{"compound": "LiTlS", "space_group": "#156", "method": "HSE06", "theoretical smallest direct gap [eV]": 2.580, "hole mass (harmonic mean over directions) [m_e]": 0.453}
{"compound": "largely disordered Cd3Pt/HfO2 gate stack, with 4.5 O/nm² at the interface", "method": "r²SCAN with HSE06 band edges", "remark": "a learned potential made the glass; doubtful", "hole barrier [eV]": 3.166}
{"compound": "MgMn2Se3", "space_group": "Immm", "method": "r²SCAN + SOC", "magnetic anisotropy constant [MJ/m³]": 0.13, "magnetic anisotropy energy [meV per magnetic atom]": 0.049}
{"compound": "Y2FeCo", "space_group": "#160", "method": "r²SCAN+rVV10", "mean Bader basin volume (Y) [Å³]": 24.7, "mean Bader basin volume (Fe) [Å³]": 19.8, "mean Bader basin volume (Co) [Å³]": 20.6}
{"compound": "CuAu-ordered In0.5Ga0.5P", "space_group": "#115", "method": "r²SCAN+rVV10", "volume [Å³ per atom]": 22.7}
{"compound": "berndtite (tin disulfide)", "space_group": "#164", "system": "V_Sn, in the growth limit that most favours this defect", "method": "r²SCAN+rVV10 with HSE06 band edges", "remark": "further charges may be stable", "formation energy with Fermi level in mid gap [eV]": 2.36}
{"compound": "BaMgCu2P2", "space_group": "P-3m1", "system": "+3% biaxial strain in the (10-10) plane, other dimensions held", "method": "LDA", "theoretical band gap [eV]": 0.00}
{"compound": "boron nitride", "space_group": "#160", "experiment": "BN (cubic (c-BN), F-43m): density 3.49 g/cm³; BN (hexagonal (h-BN), P63/mmc): smallest direct gap 6.45 eV (film, doped, 300 K, photocurrent excitation spectroscopy)", "method": "HSE06", "theoretical least direct gap [eV]": 9.24, "density [g/cm³]": 3.54, "energy above competing phases [meV/atom]": 52}
{"compound": "Nb4Ag3", "space_group": "#191", "method": "r2SCAN", "density [g/cm³]": 9.308, "mean distance to the nearest neighbour [Å]": 2.657, "lattice constant a [Å]": 5.245, "lattice constant c [Å]": 5.206, "mean distance from the Ag site to its 4 nearest neighbours [Å]": 2.622}
{"compound": "AuSc4TeSe2", "space_group": "#10", "method": "r2SCAN", "interband ε2 (3 eV)": 4.4, "interband ε2 (5 eV)": 8.4}
{"compound": "Mg2InSn", "space_group": "P4/mmm", "system": "119Sn Mössbauer spectrum", "method": "r2SCAN", "isomer shift against CaSnO3 or SnO2 (Sn) [mm/s]": 2.31, "quadrupole splitting (Sn) [mm/s]": 0.84, "field gradient Vzz (Sn) [×10²¹ V/m²]": -10.2, "field gradient's asymmetry (Sn)": 0.00}
{"compound": "Ca2ZnSb2", "space_group": "Cmc21", "method": "HSE06 + SOC", "undoped Seebeck coefficient (600 K) [μV/K]": -60, "undoped Seebeck coefficient (900 K) [μV/K]": -59}
{"compound": "La2AgGa", "space_group": "#123", "method": "r2SCAN", "mean Bader charge (La) [e]": 1.23, "mean Bader charge (Ag) [e]": -1.14, "mean Bader charge (Ga) [e]": -1.32}
{"compound": "B2 RhIn", "method": "PET-OMAD-S (machine-learned potential)", "shear modulus (Hill average) [GPa]": 31.84, "Young's modulus (Hill average) [GPa]": 89.48, "elastic constant C11 [GPa]": 165.1, "elastic constant C12 [GPa]": 153.6, "elastic constant C44 [GPa]": 80.61, "Poisson's ratio (Hill average)": 0.405}
{"compound": "SrMgIn2Ga2", "space_group": "#164", "method": "r2SCAN", "bulk modulus [GPa]": 40}
{"compound": "β-PbF2(111) on top of hexagonal MoTe2(0001)", "method": "r²SCAN+rVV10 with HSE06 band edges", "valence offset (film less substrate) [eV]": -2.48, "conduction offset (film less substrate) [eV]": 1.74}